Computed values

PET-OMat-S (machine-learned potential) predicts that the tungsten telluride W5Te8 (#12) ([001] axis strained uniaxially by -0.75%) has an average volume per atom of 24.2 Å3/atom.

DFT-r2SCAN gives the tantalum sulfide Ta6S (#2) an average volume per atom of 17.5 Å3/atom. In the lab, it shows a volume of 17.26 Å³/atom (diffraction).

DFT-r2SCAN gives the titanium tantalum aluminum nitride Ti4Ta2Al3N3 (#15) an average volume per atom of 13.3 Å3/atom.

SevenNet-0 (machine-learned potential) gives IrCu7 intermetallic (#187) an average volume per atom of 13.5 Å3/atom.

DFT-r2SCAN predicts that CaY3Se4 (I4/mmm) has an average volume per atom of 24.2 Å3/atom.

DFT-r2SCAN predicts that Ca2Rh intermetallic (#225) has an average volume per atom of 27.1 Å3/atom.

DFT-r2SCAN gives CaZn6Al intermetallic (#123) an average volume per atom of 18.1 Å3/atom.

r2SCAN+rVV10 predicts that Mg8PbBi6 intermetallic (#148) has an average volume per atom of 28.6 Å3/atom.

DFT-r2SCAN predicts that Ti2Pd3Au4 intermetallic (#12) has an average volume per atom of 16.0 Å3/atom.

DFT-r2SCAN predicts that Hf3Co4Zn intermetallic (#166) has an average volume per atom of 14.6 Å3/atom.

DFT-r2SCAN predicts that La3Cu3Al8 (Immm) has an average volume per atom of 19.9 Å3/atom.

DFT-r2SCAN gives AgSnSbTe3 (P3m1) an average volume per atom of 29.8 Å3/atom.

DFT-r2SCAN predicts that the strontium niobium oxide Sr4Nb2O9 (#2) has an average volume per atom of 14.5 Å3/atom.

PBEsol, at 300 K with vibrations, on the crystal relaxed again in that gives nickel carbonate (#167) an average volume per atom of 8.9 Å3/atom. Measurements on it find a volume of 8.98 Å³/atom (diffraction).

r2SCAN-L predicts that YSc2Pd3 intermetallic (#123) has an average volume per atom of 19.2 Å3/atom.

DFT-r2SCAN gives Ta2W2Ru (P-1) an average volume per atom of 16.2 Å3/atom.